DFT results

- Cu3Nb2O8 [P-1]: r²SCAN+U maximum atomic magnetic moment μ_max 0.71 μ_B, magnetization 0.00 T, lowest energy among non-FM spin configurations, referenced to FM -7 meV per magnetic atom [expt.: ordered moment 0.69 μB (triclinic, polar helicoidal magnetic phase, powder, for Cu, 1.6 K)]
- Nd5Ga2 [C2/c]: r2SCAN (remark: 4f moments left out) maximum atomic magnetic moment μ_max 0.22 μ_B, magnetization 0.16 T, magnitude of the spin polarization at the Fermi level 33 %, lowest energy among non-FM spin configurations, referenced to FM 8 meV per magnetic atom
- Zn3Mn3GeReN8 [R3m]: r2SCAN (remark: the magnetic order is undecided) maximum atomic magnetic moment μ_max 3.51 μ_B, magnetization 0.24 T, magnitude of the spin polarization at the Fermi level 100 %, lowest energy among non-FM spin configurations, referenced to FM -153 meV per magnetic atom
- PuGaSb2 [C222_1]: r2SCAN maximum atomic magnetic moment μ_max 5.01 μ_B, magnetization 0.00 T, magnitude of the spin polarization at the Fermi level 0.00 %, lowest energy among non-FM spin configurations, referenced to FM -24 meV per magnetic atom
- BiMg2O4 [Fd-3m]: r2SCAN maximum atomic magnetic moment μ_max 0.17 μ_B, magnetization 0.00 T, lowest energy among non-FM spin configurations, referenced to FM -7 meV per magnetic atom
- rhombohedral Y2Ni7: r2SCAN (remark: the magnetic order is undecided) maximum atomic magnetic moment μ_max 0.48 μ_B, magnetization 0.16 T, magnitude of the spin polarization at the Fermi level 41 %, lowest energy among non-FM spin configurations, referenced to FM 2 meV per magnetic atom [expt.: ordered moment 0.06 μB (polycrystal, for Ni, 4 K, SQUID magnetisation at 50 kOe), saturation moment per atom 0.06244 μB (3-layer polytype, polycrystal, 5 K, magnetisation to 9 T)]
- PdPt4 [Immm]: r2SCAN (remark: the magnetic order is undecided) maximum atomic magnetic moment μ_max 0.31 μ_B, magnetization 0.21 T, magnitude of the spin polarization at the Fermi level 17 %, lowest energy among non-FM spin configurations, referenced to FM 2 meV per magnetic atom
- Heusler Fe2TiGa: r2SCAN maximum atomic magnetic moment μ_max 2.56 μ_B, magnetization 0.81 T, magnitude of the spin polarization at the Fermi level 67 %
- Co4AlGe3 [R3]: r2SCAN maximum atomic magnetic moment μ_max 0.88 μ_B, magnetization 0.36 T, magnitude of the spin polarization at the Fermi level 98 %, lowest energy among non-FM spin configurations, referenced to FM 9 meV per magnetic atom
- V2SiO4 [Fd-3m]: r²SCAN+U maximum atomic magnetic moment μ_max 2.14 μ_B, magnetization 0.00 T, lowest energy among non-FM spin configurations, referenced to FM -350 meV per magnetic atom
- Ni2Ir [Cmcm]: r2SCAN maximum atomic magnetic moment μ_max 0.87 μ_B, magnetization 0.77 T, magnitude of the spin polarization at the Fermi level 38 %, lowest energy among non-FM spin configurations, referenced to FM 51 meV per magnetic atom
- Li4MnO3 [P6_3/mmc]: r²SCAN+U maximum atomic magnetic moment μ_max 3.89 μ_B, magnetization 0.00 T, lowest energy among non-FM spin configurations, referenced to FM -123 meV per magnetic atom
- Fe6SiB2 [Immm]: r2SCAN maximum atomic magnetic moment μ_max 2.53 μ_B, magnetization 1.76 T, magnitude of the spin polarization at the Fermi level 39 %, lowest energy among non-FM spin configurations, referenced to FM 95 meV per magnetic atom
- NaMg2Al6VSi6O19(BO3)3(OH)3 [Cm]: r2SCAN (remark: the magnetic order is undecided) maximum atomic magnetic moment μ_max 1.42 μ_B, magnetization 0.04 T, lowest energy among non-FM spin configurations, referenced to FM 0.0 meV per magnetic atom
- GdAuIn [P-62m]: r2SCAN maximum atomic magnetic moment μ_max 7.13 μ_B, magnetization 0.00 T, magnitude of the spin polarization at the Fermi level 0.00 %, lowest energy among non-FM spin configurations, referenced to FM -6 meV per magnetic atom
- CsCoP [P4/nmm]: r²SCAN+rVV10 maximum atomic magnetic moment μ_max 0.43 μ_B, magnetization 0.08 T, magnitude of the spin polarization at the Fermi level 44 %, lowest energy among non-FM spin configurations, referenced to FM 7 meV per magnetic atom